Computed values

body-centered tetragonal In, (001) plane strained biaxially by +1.5%, remaining dimensions unchanged by DFT-PBEsol => electrical resistivity at 300 K 9.5 μΩ-cm [experiment: unstrained In (I4/mmm): resistivity = 8.8 μΩ cm (293 K)]
AuCu3-type YIn₃ in #221, biaxially strained by -0.5% in the (001) plane by DFT-PBEsol => electrical resistivity at 300 K 12.4 μΩ-cm [experiment: unstrained YIn3 (Pm-3m): resistivity = 8 μΩ cm (single crystal, 295 K, four-wire resistance)]
RuO₂ in #136 by DFT (r2SCAN) => electrical resistivity at 300 K 32.6 μΩ-cm [experiment: resistivity = 40 μΩ cm (298 K)]
BaPtC₃ in #191 by DFT-PBEsol => electrical resistivity at 300 K 7.0 μΩ-cm
LuAuGe in #186 by DFT-PBEsol (remark: doubtful) => electrical resistivity at 300 K 69.6 μΩ-cm [experiment: resistivity = 90 μΩ cm (polycrystal, 300 K)]
LaSnBi in Cmcm by DFT-PBEsol => electrical resistivity at 300 K 19.4 μΩ-cm
Ti₄InC₂S in #187 by DFT (r2SCAN) => electrical resistivity at 300 K 17.5 μΩ-cm
Sc₂GeTe in #166 by DFT (r2SCAN) => electrical resistivity at 300 K 24.3 μΩ-cm
RuCuAl₂ in #123 by DFT-PBEsol => electrical resistivity at 300 K 9.4 μΩ-cm
C15 ZrZn₂ in #227, -3% strain applied along the [001] axis by DFT (r2SCAN) (remark: doubtful) => electrical resistivity at 300 K 92.7 μΩ-cm
AlB2-type MgB₂ in #191, -1% strain applied along the [112̄0] axis by DFT-PBEsol => electrical resistivity at 300 K 5.8 μΩ-cm [experiment: unstrained MgB2 (P6/mmm): resistivity = 9.6 μΩ cm (polycrystal, 300 K)]
B2 CoAl in Pm-3m, -0.8% biaxial strain in the (001) plane by DFT-PBEsol => electrical resistivity at 300 K 3.8 μΩ-cm [experiment: unstrained CoAl (Pm-3m): resistivity = 16.6 μΩ cm]